Simulation summary

Pb5O4(SO4) (space group P21/c) / DFT (r2SCAN) / ratio of bulk to shear moduli (K/G) 1.82 / vl 2.53 km s⁻¹ / transverse wave speed cT 1.43 km s⁻¹ / average sound velocity 1.59 km s⁻¹ / Debye temperature 179 K / lower limit of lattice thermal conductivity 0.43 W/mK
Sr2Ca2Sb2S (space group I4/mmm) / r2SCAN+rVV10 / ratio of bulk to shear moduli (K/G) 1.48 / vl 4.54 km s⁻¹ / transverse wave speed cT 2.70 km s⁻¹ / average sound velocity 2.99 km s⁻¹ / Debye temperature 279 K / lower limit of lattice thermal conductivity 0.54 W/mK
Mg3Pt4Sn (space group I4/mmm) / DFT (r2SCAN) (remark: metallic, and in good metals electrons carry most of the heat) / ratio of bulk to shear moduli (K/G) 2.25 / vl 4.31 km s⁻¹ / transverse wave speed cT 2.28 km s⁻¹ / average sound velocity 2.55 km s⁻¹ / Debye temperature 300 K / lower limit of lattice thermal conductivity 0.77 W/mK
YSc5Ag4 (space group P4/mmm) / DFT (r2SCAN) (remark: metallic, and in good metals electrons carry most of the heat) / ratio of bulk to shear moduli (K/G) 2.25 / vl 4.50 km s⁻¹ / transverse wave speed cT 2.38 km s⁻¹ / average sound velocity 2.66 km s⁻¹ / Debye temperature 284 K / lower limit of lattice thermal conductivity 0.66 W/mK
Ti7Al6 (space group R-3m) / DFT (r2SCAN) (remark: metallic, and in good metals electrons carry most of the heat) / ratio of bulk to shear moduli (K/G) 1.40 / vl 7.60 km s⁻¹ / transverse wave speed cT 4.59 km s⁻¹ / average sound velocity 5.08 km s⁻¹ / Debye temperature 594 K / lower limit of lattice thermal conductivity 1.4 W/mK
Li3RuO4 (space group P2/c) / DFT (r2SCAN) / ratio of bulk to shear moduli (K/G) 1.54 / vl 6.54 km s⁻¹ / transverse wave speed cT 3.86 km s⁻¹ / average sound velocity 4.27 km s⁻¹ / Debye temperature 615 K / lower limit of lattice thermal conductivity 1.9 W/mK
KBrO3 (space group R3m) / DFT (r2SCAN) / ratio of bulk to shear moduli (K/G) 1.52 / vl 3.58 km s⁻¹ / transverse wave speed cT 2.12 km s⁻¹ / average sound velocity 2.35 km s⁻¹ / Debye temperature 272 K / lower limit of lattice thermal conductivity 0.66 W/mK
CaPtIn6 (space group P4/mmm) / DFT (r2SCAN) (remark: metallic, and in good metals electrons carry most of the heat) / ratio of bulk to shear moduli (K/G) 2.75 / vl 3.41 km s⁻¹ / transverse wave speed cT 1.69 km s⁻¹ / average sound velocity 1.89 km s⁻¹ / Debye temperature 192 K / lower limit of lattice thermal conductivity 0.44 W/mK
Sr2Zr3O8 (space group C2/m) / DFT (r2SCAN) / ratio of bulk to shear moduli (K/G) 2.36 / vl 6.14 km s⁻¹ / transverse wave speed cT 3.20 km s⁻¹ / average sound velocity 3.58 km s⁻¹ / Debye temperature 428 K / lower limit of lattice thermal conductivity 1.1 W/mK
Sb4Te2S (space group R-3m) / r2SCAN+rVV10 (remark: metallic, and in good metals electrons carry most of the heat) / ratio of bulk to shear moduli (K/G) 1.57 / vl 3.10 km s⁻¹ / transverse wave speed cT 1.82 km s⁻¹ / average sound velocity 2.02 km s⁻¹ / Debye temperature 192 K / lower limit of lattice thermal conductivity 0.38 W/mK
ordered Na1.5Li0.5MnO3 (space group C2/m) / r2SCAN+U / ratio of bulk to shear moduli (K/G) 1.40 / vl 7.66 km s⁻¹ / transverse wave speed cT 4.63 km s⁻¹ / average sound velocity 5.12 km s⁻¹ / Debye temperature 714 K / lower limit of lattice thermal conductivity 2.1 W/mK
MnPd9Bi2 (space group P4/mmm) / DFT (r2SCAN) (remark: metallic, and in good metals electrons carry most of the heat) / ratio of bulk to shear moduli (K/G) 2.94 / vl 4.23 km s⁻¹ / transverse wave speed cT 2.05 km s⁻¹ / average sound velocity 2.30 km s⁻¹ / Debye temperature 269 K / lower limit of lattice thermal conductivity 0.72 W/mK
Mn13Al4Sb2Si2O28 (space group C2/m) / r2SCAN+U / ratio of bulk to shear moduli (K/G) 2.58 / vl 6.90 km s⁻¹ / transverse wave speed cT 3.48 km s⁻¹ / average sound velocity 3.91 km s⁻¹ / Debye temperature 513 K / lower limit of lattice thermal conductivity 1.5 W/mK
Cr2O5 (space group P212121) / r2SCAN+U / ratio of bulk to shear moduli (K/G) 1.31 / vl 5.43 km s⁻¹ / transverse wave speed cT 3.34 km s⁻¹ / average sound velocity 3.68 km s⁻¹ / Debye temperature 458 K / lower limit of lattice thermal conductivity 1.2 W/mK
Fe5Co3 (space group Cmmm) / DFT (r2SCAN) (remark: metallic, and in good metals electrons carry most of the heat) / ratio of bulk to shear moduli (K/G) 1.67 / vl 6.63 km s⁻¹ / transverse wave speed cT 3.83 km s⁻¹ / average sound velocity 4.25 km s⁻¹ / Debye temperature 562 K / lower limit of lattice thermal conductivity 1.6 W/mK
Rb6Sn5I6F10 (space group C2/m) / r2SCAN+rVV10 / ratio of bulk to shear moduli (K/G) 2.60 / vl 2.52 km s⁻¹ / transverse wave speed cT 1.27 km s⁻¹ / average sound velocity 1.43 km s⁻¹ / Debye temperature 139 K / lower limit of lattice thermal conductivity 0.30 W/mK
Na4BiInO6 (space group C2) / DFT (r2SCAN) / ratio of bulk to shear moduli (K/G) 1.56 / vl 5.22 km s⁻¹ / transverse wave speed cT 3.07 km s⁻¹ / average sound velocity 3.40 km s⁻¹ / Debye temperature 435 K / lower limit of lattice thermal conductivity 1.2 W/mK
TiNb2Mo (space group Immm) / DFT (r2SCAN) (remark: metallic, and in good metals electrons carry most of the heat) / ratio of bulk to shear moduli (K/G) 3.43 / vl 5.47 km s⁻¹ / transverse wave speed cT 2.50 km s⁻¹ / average sound velocity 2.82 km s⁻¹ / Debye temperature 326 K / lower limit of lattice thermal conductivity 0.88 W/mK; vs experimental value: TiNb2Mo (alloy, Im-3m): Debye temperature = 322 K (calorimetric, T^3 term of low-temperature heat capacity)
Ca5P8 (space group C2/m) / DFT (r2SCAN) / ratio of bulk to shear moduli (K/G) 1.36 / vl 6.63 km s⁻¹ / transverse wave speed cT 4.04 km s⁻¹ / average sound velocity 4.46 km s⁻¹ / Debye temperature 471 K / lower limit of lattice thermal conductivity 1.0 W/mK
ScAu4Si2 (space group Cmmm) / DFT (r2SCAN) (remark: metallic, and in good metals electrons carry most of the heat) / ratio of bulk to shear moduli (K/G) 5.88 / vl 3.61 km s⁻¹ / transverse wave speed cT 1.34 km s⁻¹ / average sound velocity 1.52 km s⁻¹ / Debye temperature 174 K / lower limit of lattice thermal conductivity 0.52 W/mK
Sr6ScAl(BO3)6 (space group R-3) / DFT (r2SCAN) / ratio of bulk to shear moduli (K/G) 1.81 / vl 6.42 km s⁻¹ / transverse wave speed cT 3.62 km s⁻¹ / average sound velocity 4.03 km s⁻¹ / Debye temperature 527 K / lower limit of lattice thermal conductivity 1.5 W/mK
Nb8Rh (space group I4/mmm) / DFT (r2SCAN) (remark: metallic, and in good metals electrons carry most of the heat) / ratio of bulk to shear moduli (K/G) 3.48 / vl 5.44 km s⁻¹ / transverse wave speed cT 2.48 km s⁻¹ / average sound velocity 2.80 km s⁻¹ / Debye temperature 321 K / lower limit of lattice thermal conductivity 0.86 W/mK
Ba2PdH2S10O34 (space group P-1) / DFT (r2SCAN) / ratio of bulk to shear moduli (K/G) 2.38 / vl 3.74 km s⁻¹ / transverse wave speed cT 1.94 km s⁻¹ / average sound velocity 2.17 km s⁻¹ / Debye temperature 270 K / lower limit of lattice thermal conductivity 0.74 W/mK
Ti2PtIn (space group P4/mmm) / DFT (r2SCAN) (remark: metallic, and in good metals electrons carry most of the heat) / ratio of bulk to shear moduli (K/G) 2.62 / vl 4.76 km s⁻¹ / transverse wave speed cT 2.40 km s⁻¹ / average sound velocity 2.69 km s⁻¹ / Debye temperature 310 K / lower limit of lattice thermal conductivity 0.80 W/mK
Y10Si3Se7 (space group C2/m) / DFT (r2SCAN) (remark: metallic, and in good metals electrons carry most of the heat) / ratio of bulk to shear moduli (K/G) 1.51 / vl 5.29 km s⁻¹ / transverse wave speed cT 3.13 km s⁻¹ / average sound velocity 3.47 km s⁻¹ / Debye temperature 356 K / lower limit of lattice thermal conductivity 0.76 W/mK
C3H10BaNO9P3 (space group P-1) / r2SCAN+rVV10 / ratio of bulk to shear moduli (K/G) 2.25 / vl 4.88 km s⁻¹ / transverse wave speed cT 2.58 km s⁻¹ / average sound velocity 2.88 km s⁻¹ / Debye temperature 400 K / lower limit of lattice thermal conductivity 1.2 W/mK
MgFe2Al10 (space group Cmcm) / DFT (r2SCAN) (remark: metallic, and in good metals electrons carry most of the heat) / ratio of bulk to shear moduli (K/G) 1.51 / vl 7.25 km s⁻¹ / transverse wave speed cT 4.30 km s⁻¹ / average sound velocity 4.76 km s⁻¹ / Debye temperature 572 K / lower limit of lattice thermal conductivity 1.4 W/mK
InHfSbO6 (space group P-31c) / DFT (r2SCAN) / ratio of bulk to shear moduli (K/G) 2.17 / vl 6.00 km s⁻¹ / transverse wave speed cT 3.21 km s⁻¹ / average sound velocity 3.58 km s⁻¹ / Debye temperature 461 K / lower limit of lattice thermal conductivity 1.3 W/mK
La3TiBi5 (space group P6_3/mcm) / r2SCAN+rVV10 (remark: metallic, and in good metals electrons carry most of the heat) / ratio of bulk to shear moduli (K/G) 1.87 / vl 3.30 km s⁻¹ / transverse wave speed cT 1.84 km s⁻¹ / average sound velocity 2.05 km s⁻¹ / Debye temperature 198 K / lower limit of lattice thermal conductivity 0.41 W/mK
AgCuTiTe3 (space group C2/m) / r2SCAN+rVV10 / ratio of bulk to shear moduli (K/G) 2.05 / vl 3.38 km s⁻¹ / transverse wave speed cT 1.84 km s⁻¹ / average sound velocity 2.05 km s⁻¹ / Debye temperature 210 K / lower limit of lattice thermal conductivity 0.46 W/mK
V3Mn4Ga (space group Pmmm) / DFT (r2SCAN) (remark: metallic, and in good metals electrons carry most of the heat) / ratio of bulk to shear moduli (K/G) 1.20 / vl 5.37 km s⁻¹ / transverse wave speed cT 3.37 km s⁻¹ / average sound velocity 3.71 km s⁻¹ / Debye temperature 463 K / lower limit of lattice thermal conductivity 1.2 W/mK
NbFe4Cu (space group F-43m) / DFT (r2SCAN) (remark: metallic, and in good metals electrons carry most of the heat) / ratio of bulk to shear moduli (K/G) 1.42 / vl 5.29 km s⁻¹ / transverse wave speed cT 3.19 km s⁻¹ / average sound velocity 3.53 km s⁻¹ / Debye temperature 450 K / lower limit of lattice thermal conductivity 1.2 W/mK